Computed values

We ran linear response in r2SCAN on trigonal InMg2Sc3 in P-3m1 and found that its electron-phonon coupling strength is 0.21.
When wurtzite ZnSe in P63mc is calculated with PBEsol, the calculated band gap Eg is 1.27 eV. Measurements on ZnSe (P63mc) find a band gap of 2.79 eV (single crystal, 295 K, photoconductivity maximum).
When a two-dimensional crystal of monoclinic AgF2 in P21/c (2 monolayers) is calculated with PBE+D3(BJ), the cleaving energy is 0.57 J m-2.
We ran PBE on hexagonal ordered Ti0.5Zr0.5N in P-6m2 and found that its average DOS within approximately ±0.2 eV of the Fermi level is 0.286 states/eV per atom.
When cubic Zr4CN3 in Pm-3m (using the Ti4CN3 cell parameters) is calculated with PBEsol, the average DOS within approximately ±0.2 eV of the Fermi level is 0.234 states/eV per atom.
When tetragonal Zr3CN2 in I4/mmm is calculated with rev-vdW-DF2, the mean atomic volume is 12.3 Å^3/atom.
When tetragonal KN3 is calculated with r2SCAN+rVV10, the density is 2.13 g/cm^3, the E_hull (compound itself excluded from the hull) is -43 meV atom⁻¹ and the cohesive energy is 4.07 eV per atom. As measured, it has a density of 2.045 g/cm³.
We ran PBE on hexagonal SnBiAu2 in P-6m2 (remark: doubtful) and found that its ⟨vF⟩ is 7.764 10⁵ m/s.
We ran PBEsol+DMFT at 600 K with no U on the anions, paramagnetic on GaCr2N MAX phase (kelvin: 600) and found that its paramagnetic DMFT band gap is 0.0 eV, its ratio of the DMFT effective mass to the band mass is 2.7, its electronic specific heat coefficient γ per formula unit from dynamical mean-field theory is 31.2 mJ/(mol K²), its largest long-lived local moment of the paramagnet along a single axis from dynamical mean-field theory is 1.4 μ_B and its largest DMFT instantaneous local moment m_inst along the spin quantisation axis is 2.43 μ_B.
We ran PBEsol on wurtzite BeSe ((0001) biaxial strain, ε = -3%) and found that its εs is 7.5.
We ran r²SCAN on monoclinic Sc2Y3Ge3 in Cm and found that its spin polarization P of the electric current (P < 0 for minority spin) is 41 %, its minimum plasma energy ħω_p over all directions is 1.39 eV, its free-carrier plasma frequency along the direction where it is highest is 1.57 eV, its resistivity–mean free path product is 46.8 10⁻¹⁶ Ω m², its best-axis ρλ product is 37.0 10⁻¹⁶ Ω m² and its product of bulk resistivity and mean free path along the least favourable axis is 58.4 10⁻¹⁶ Ω m².
When orthorhombic IrSbTe in Pca21 is calculated with r²SCAN, the density is 10.94 g/cm^3, the E_hull (compound itself excluded from the hull) is -93 meV atom⁻¹ and the cohesive energy is 4.46 eV per atom. Experiment gives IrSbTe (pyrite type, P213) a density of 11.2 g/cm³ (298 K, ordered, X-ray density).